Calculated properties

Crystal	Symmetry	Case	Functional	Remark	Result	lab value
cubic K2SiH6	-	compare: mixture	DFT-LDA	-	theoretical LDA band gap 1.67 eV	-
RbKI2O4F4	P2_1, #4	-	r2SCAN meta-GGA	-	electronic contribution to the dielectric constant 2.71	-
LiGa2	P6_3/mmc, #194	-	r2SCAN meta-GGA	-	theoretical E_gap 0.00 eV	-
PbHfO3	R3c, #161	-	r2SCAN meta-GGA	-	ΔH_f -2.78 eV/atom	-
GeSi9	R3m, #160	neutral Si-on-Ge antisite defect, periodic cell with 40 atoms	WC	-	theoretical max. energy gap near E_F 0.457 eV; theoretical energy separation between the highest filled and lowest empty states 0.457 eV	-
CsPdPb	P21/m	-	r2SCAN meta-GGA	-	r2SCAN square-wire resistivity ρ (w = 8 nm, T = 300 K) 51.7 μΩ-cm	-
Cs2MnCrBr6	I4/mmm	-	r2SCAN+U+rVV10	-	magnetic moment 0.90 μ_B/atom	-
Zn(HCO2)2	Imm2, #44	-	HSE06 hybrid DFT	-	theoretical direct gap E_g^dir 5.27 eV	-
LiSiBO4	I-4, #82	-	r2SCAN+rVV10	-	bulk modulus K 106 GPa	-
Ta3I6Br	I4/m	-	r2SCAN+rVV10	-	density 6.97 g/cm^3; ΔE vs. competing phases 45 meV atom⁻¹; cohesive energy per atom 4.09 eV/atom	-
breithauptite (NiSb)	P63/mmc	-	MACE-MPA-0 (machine-learned potential)	-	arithmetic mean of the Voigt and Reuss shear moduli 57.28 GPa; Young's modulus (Voigt–Reuss–Hill average) 146.1 GPa; c11 185.6 GPa; c12 90.00 GPa; c13 62.69 GPa; c33 178.1 GPa	-
LiBeN	P2_1/c, #14	-	r2SCAN+rVV10	-	modulus of rigidity 71 GPa; elastic modulus 173 GPa	-
Ti3Fe9Si4	Pm-3m, #221	-	r2SCAN meta-GGA	-	density 7.10 g/cm^3; ΔE vs. competing phases 41 meV atom⁻¹; cohesive energy per atom 5.07 eV/atom; density of states at the Fermi level 0.16 per eV per atom	-
Sc2GaAlO6	Cm	at 2.5 GPa	PBE0	-	theoretical E_gap 6.24 eV	-
Bi4I3Br	Cmc2_1, #36	-	HSE06 hybrid DFT	-	theoretical direct gap E_g^dir 1.28 eV	-
Sc2Be17	R-3m, #166	-	DFT (PBE)	-	density 2.26 g/cm^3; cohesive energy per atom 3.95 eV/atom; density of states at the Fermi level 0.20 per eV per atom	Sc2Be17 (phase not stated): density = 2.146 g/cm³ (X-ray density)
PdPtCo2O4	C2/m	+3% biaxial strain in the (100) plane	DFT (PBEsol)	-	electronic density of states near the Fermi level (within about 0.2 eV) 0.188 states/eV per atom; mean in-plane stress (negative in compression) 10.94 GPa	-
SrAgO2	P4/mmm	-	r2SCAN meta-GGA	-	ΔH_f -1.66 eV/atom	-
1T-CoS2	-	-	r2SCAN+rVV10	-	density 4.57 g/cm^3; cohesive energy per atom 4.08 eV/atom; density of states at the Fermi level 0.72 per eV per atom	CoS2 (Pa-3): density = 4.8213 g/cm³ (300 K)
Mn3Co2Ni7	P2/m	-	r2SCAN meta-GGA	-	cell parameter a 5.031 Å; b 3.589 Å; lattice parameter c 7.871 Å; density 8.461 g/cm^3; avg. NN distance r_NN 2.497 Å; angle β between the conventional lattice vectors a and c 106.7 degrees	-
LiPt2	Fd-3m, #227	-	DFT (PBE)	-	ΔH_f -0.43 eV/atom	-
RbAsSe2	Cc, #9	-	DD-r2SCANH with spin-orbit coupling	-	theoretical E_gap 3.31 eV	-
Li5Mn3O8	P1	-	r2SCAN+U	the magnetic order is undecided	magnetic moment 0.62 μ_B/atom	-
Ni2PdF6	P4_2/mnm, #136	-	r2SCAN meta-GGA	-	maximum altermagnetic splitting ΔE_max 0.15 eV; average altermagnetic (AM) splitting of opposite-spin bands 0.034 eV; energy by which the lowest altermagnetic ordering is favored over its best non-AM competitor 9.0 meV per magnetic atom	-
CaZnGe	P63/mmc	-	DFT (PBE)	-	magnetic moment 0.00 μ_B/atom	-
rock-salt ZrC	-	sheared by +3.38% between the [110] and [001] axes	revPBE	-	electronic density of states near the Fermi level (within about 0.2 eV) 0.155 states/eV per atom; mean magnitude of the group velocity on the Fermi surface 5.421 10⁵ m/s; polarization-averaged intraband plasma energy 3.250 eV; direction-averaged ρλ 30.14 10⁻¹⁶ Ω m²; E_strain 7.195 meV atom⁻¹; shear stress τ 5.164 GPa	-
ZnCdC2O6	R-3, #148	-	HSE06@PBE	-	theoretical E_gap 5.27 eV	-
trigonal Mg3Sb2	-	under an applied pressure of 2 GPa	DFT (PBEsol)	-	lowest optical phonon frequency at Γ (imaginary shown as negative) 79.76 cm⁻¹; Tr(κ_L)/3 at 300 K 2.357 W/(m·K); lattice thermal conductivity perpendicular to the c axis at 300 K 2.214 W/(m·K); c-axis component of the lattice thermal conductivity tensor at 300 K 2.645 W/(m·K); isotropic average of the lattice thermal conductivity tensor at 300 K in the absence of isotopic disorder 2.369 W/(m·K)	Mg3Sb2 (P-3m1): thermal conductivity = 1.4 W/(m K) (300 K, lattice part, p-type, approximate); Mg3Sb2 (P-3m1) at ambient pressure: thermal conductivity = 2.08 W/(m K) (295 K), thermal conductivity = 1.55 W/(m K) (single crystal, in the basal plane, steady state below 300 K)
Li3Pd2Pt	P-62m, #189	-	r2SCAN meta-GGA	-	volume 13.7 Å^3/atom	-
CdTiBr5Cl	-	isolated sheet	AM05	doubtful: the cell and its end members may not have kept one structure	enthalpy of mixing from the two-dimensional end members CdTiCl6 and CdTiBr6 of the same structure type -1.327 meV atom⁻¹	-
LiLaBi2	P4/nmm, #129	-	r2SCAN+rVV10	-	ΔH_f -0.90 eV/atom	-
LiScPtCd	F-43m	-	r2SCAN meta-GGA	-	magnetic moment 0.00 μ_B/atom	-